L21 AlHfPd2 | a learned potential, harmonic, on a structure that the potential relaxed and DFT didn't | MLIP ratio of the top to the bottom of the first phonon gap (1 if gapless) 1.51 | zero-point energy from a machine-learned potential 25.3 meV/atom | MLIP vibrational entropy S_vib at 298 K 162.0 J/(mol K)
Ca2Sb (space group I4/mmm) | DFT (PBEsol) | lowest q = 0 optical phonon frequency ν_opt (minus sign if imaginary) 71.50 1/cm | isotropically averaged linear thermal expansion coefficient (TEC) at room temperature 17.27 ppm/K | linear thermal expansion coefficient perpendicular to the c axis at room temperature 19.66 ppm/K | αc at room temperature 12.49 ppm/K | Grüneisen γ(300 K) 1.451 | molar heat capacity at constant pressure and 300 K 73.80 J/(mol K)
Ca4O6Si (space group No. 167), element: Ca | a learned potential, harmonic, at constant volume, on a structure that the potential relaxed and DFT didn't | harmonic heat capacity at 298 K by a learned potential 208 J/(mol K)
Tb2NiAsP (space group P63/mmc) | PBEsol, quasi-harmonic to first order, at constant pressure, with the electrons' part, if any | PBEsol specific heat at constant pressure at room temperature 119.5 J/(mol K)
I2KLiO6 (space group No. 146), element: K | a learned potential, harmonic, on a structure that the potential relaxed and DFT didn't | MLIP ratio of the top to the bottom of the first phonon gap (1 if gapless) 1.15 | zero-point energy from a machine-learned potential 58.1 meV/atom | MLIP vibrational entropy S_vib at 298 K 274 J/(mol K) | potassium phonon band centre from a machine-learned interatomic potential 116 1/cm | 1D u_rms (K, 298 K, ML potential) 0.175 Å
AlRuY2 (space group No. 225) | a learned potential, quasi-harmonic to first order, at constant pressure, on a structure that the potential relaxed and DFT didn't | MLIP-predicted specific heat at constant pressure at room temperature 95.6 J/(mol K)
LuSe2Tl (space group No. 166) | r2SCAN+rVV10, harmonic, at constant volume | isochoric heat capacity at 298 K from r2SCAN harmonic lattice dynamics 97.2 J/(mol K)
Lu5ScGa10O24 (space group I-4c2) | a learned potential, harmonic, at constant volume, on a structure that the potential relaxed and DFT didn't | harmonic heat capacity at 298 K by a learned potential 744 J/(mol K)
BCo3 (space group No. 62) | PBEsol+DMFT at 600 K with a fixed double counting, paramagnetic | Eg (DMFT, paramagnetic) 0.0 eV | mass renormalisation factor within DMFT 1.9 | DMFT Sommerfeld coefficient per mole of formula units 40.6 mJ/(mol K²) | largest equal-time local moment along one axis in DMFT 1.53 μB | largest dynamically screened local magnetic moment along a single axis in the paramagnetic phase (DMFT) 0.5 μB [lab value: band gap 0 eV (a metal, no gap), Sommerfeld coefficient 21.148 mJ/(mol K²)]
CuNaSe (space group No. 129), element: Cu | r2SCAN, harmonic | ratio of the frequencies just above and just below the lowest phonon gap in r2SCAN (1 for a gapless spectrum) 1 | ZPVE (r²SCAN) 23.3 meV/atom | DFT (r2SCAN) vibrational entropy at T = 298 K 123.3 J/(mol K) | mean vibration frequency of copper atoms with the r²SCAN meta-GGA 81 1/cm | copper mean force constant ⟨F⟩ calculated with r2SCAN 31 N/m | one-dimensional root-mean-square displacement of copper at 0 K from r2SCAN 0.0649 Å
body-centered cubic Au | DFT (PBEsol) | isotropically averaged linear thermal expansion coefficient (TEC) at room temperature 14.39 ppm/K | Grüneisen γ(300 K) 3.142 | molar heat capacity at constant pressure and 300 K 25.65 J/(mol K) | S_298.15 47.71 J/(mol K) [lab value: Au (Fm-3m): Grüneisen parameter 3, standard entropy 47.4 J/(mol K) (298.15 K, evaluated compilation); Au (fcc, Fm-3m): linear thermal expansion coefficient 14 10⁻⁶/K (273 to 373 K), heat capacity 25.5 J/(mol K) (273 to 373 K)]
Al4N3P (space group No. 215) | PET-OMAD-S (machine-learned potential) | isotropically averaged linear thermal expansion coefficient (TEC) at room temperature 1.215 ppm/K | Grüneisen γ(300 K) 0.248 | molar heat capacity at constant pressure and 300 K 140.64 J/(mol K) | S_298.15 111.44 J/(mol K)
IrPt (space group No. 123) | DFT (PBEsol) | isotropically averaged linear thermal expansion coefficient (TEC) at room temperature 7.143 ppm/K | Grüneisen γ(300 K) 2.531 | molar heat capacity at constant pressure and 300 K 50.78 J/(mol K) | S_298.15 75.90 J/(mol K)
Al3Li3S2Se4 (space group No. 33) | a learned potential, harmonic, at constant volume, on a structure that the potential relaxed and DFT didn't | harmonic heat capacity at 298 K by a learned potential 258 J/(mol K)
scheelite-type MoO4Sr (space group No. 88) | PET-OMAD-S (machine-learned potential) | isotropically averaged linear thermal expansion coefficient (TEC) at room temperature 12.60 ppm/K | Grüneisen γ(300 K) 1.165 | molar heat capacity at constant pressure and 300 K 117.24 J/(mol K) | S_298.15 138.06 J/(mol K) [lab value: linear thermal expansion coefficient 11.5 10⁻⁶/K (powder, 298 to 1273 K, high-temperature X-ray diffraction), Grüneisen parameter 1.034 (Hill average from single-crystal elastic constants, ultrasonic pulse), heat capacity 27.982 cal/(mol K) (298 K), standard entropy 128.9 J/(mol K) (tetragonal, 298 K)]
chalcopyrite GeMgP2 | DFT (PBEsol) | lowest q = 0 optical phonon frequency ν_opt (minus sign if imaginary) 98.63 1/cm | isotropically averaged linear thermal expansion coefficient (TEC) at room temperature 2.979 ppm/K | Grüneisen γ(300 K) 0.372 | molar heat capacity at constant pressure and 300 K 87.32 J/(mol K) | S_298.15 105.44 J/(mol K)